Computed values

At the LDA level, Ti2RuAl in P4/mmm shows a calculated electronic band gap of 0.00 eV.
According to HSE06, monoclinic YHfTaO6 in Cc, #9 has a calculated electronic band gap of 5.80 eV.
According to r²SCAN, hexagonal MoP in P-6m2, #187 (+1.6% uniaxial strain along [0001], other dimensions held) has a calculated electronic band gap of 0.00 eV. Experimentally, unstrained MoP (P-6m2) has a band gap of 0 eV (a metal, no gap).
According to HSE06, orthorhombic Ca3InP3 in Pnma, #62 has a calculated electronic band gap of 1.68 eV.
According to r2SCAN+rVV10, monoclinic TaI3Br in Cm, #8 has a calculated electronic band gap of 0.99 eV.
At the HSE06@PBE level, zircon-type HfSiO4 (110) (4.6 Å film) shows a calculated electronic band gap of 5.79 eV. Experimentally, bulk HfSiO4 (amorphous) has a band gap of 6.0 eV.
According to r2SCAN+rVV10, trigonal Tl2Sb4O9 in P3, #143 has a calculated electronic band gap of 2.69 eV.
According to an optimally tuned hybrid with spin-orbit coupling, Rb2TeS2 in Imm2 has a calculated electronic band gap of 2.41 eV.